Calculations on a-Ge13As38Se49 with r²SCAN+rVV10 (remark: a learned potential made the glass) yield a phonon heat capacity Cv(100 K) in the harmonic approximation of 0.220 J/g·K, a phonon heat capacity Cv(150 K) in the harmonic approximation of 0.266 J/g·K, a phonon heat capacity Cv(200 K) in the harmonic approximation of 0.289 J/g·K, a phonon heat capacity Cv(250 K) in the harmonic approximation of 0.301 J/g·K, a phonon heat capacity Cv(300 K) in the harmonic approximation of 0.308 J/g·K and a phonon heat capacity Cv(400 K) in the harmonic approximation of 0.315 J/g·K.
Calculations on anti-K2NiF4-type Ca4As2O with r2SCAN yield a lowest q = 0 optical phonon frequency ν_opt (minus sign if imaginary) of 107.2 cm-1.
Calculations on MgMn3SSe3 [P3m1, No. 156] (with the lattice vectors of MgZn3SSe3) with PET-OMat-S (machine-learned potential) yield a shear modulus (VRH average) of 11.23 GPa, an E_Hill of 31.68 GPa, an elastic constant C11 of 75.00 GPa, an elastic constant C12 of 50.97 GPa, an elastic constant C13 of 49.27 GPa and an elastic constant C33 of 86.54 GPa.
With r2SCAN, we obtain for Ca2IrZn6 [P-3m1, No. 164] an average Bader volume of Ca of 13.4 Å³, an average Bader volume of Ir of 27.0 Å³ and an average Bader volume of Zn of 17.6 Å³.
Calculations on Nb4V3Mo4 [C2/m, No. 12] with r2SCAN yield a mean Bader charge on niobium atoms of 0.26 e, a mean Bader charge on vanadium atoms of 0.50 e and a mean Bader charge on molybdenum atoms of -0.64 e.
Calculations on a-Zr0.8Mg0.2O1.54N0.17 on a GaN substrate with r²SCAN with hybrid band edges (remark: a learned potential made the glass) yield a valence-band edge of the semiconductor above that of the insulator of 0.615 eV.
With PET-OMat-S (machine-learned potential), we obtain for NbAu [P4/mmm, No. 123] a mean atomic volume of 17.7 Å3/atom.
With MS2, we obtain for Zr3Ga [Pm-3m, No. 221] a mean atomic volume of 20.3 Å3/atom.
Calculations on zinc-blende ZnPo with HSE06+D3 yield a mean atomic volume of 30.4 Å3/atom. When ZnPo (F-43m) is measured, the volume is 31.39 Å³/atom (diffraction).
With r²SCAN+rVV10, we obtain for the (100) facet of PdS2O7 [I4/m, No. 87] a surface energy per unit area of 0.51 J/m^2.
With r²SCAN+rVV10, we obtain for Fe(C4H4N8)(SCN)2·2H2O [P-1, No. 2] (remark: without LO-TO splitting) a highest Γ-point phonon frequency of 3405 cm-1.
Calculations on KSr4Sb3O12 [Im-3m, No. 229] with r2SCAN yield an energy above the convex hull of 129 meV atom⁻¹, an E_coh of 4.72 eV atom⁻¹, a crystallographic density Dx of 5.53 g/cm^3 and a SOC-corrected formation energy of -2.229 eV atom⁻¹.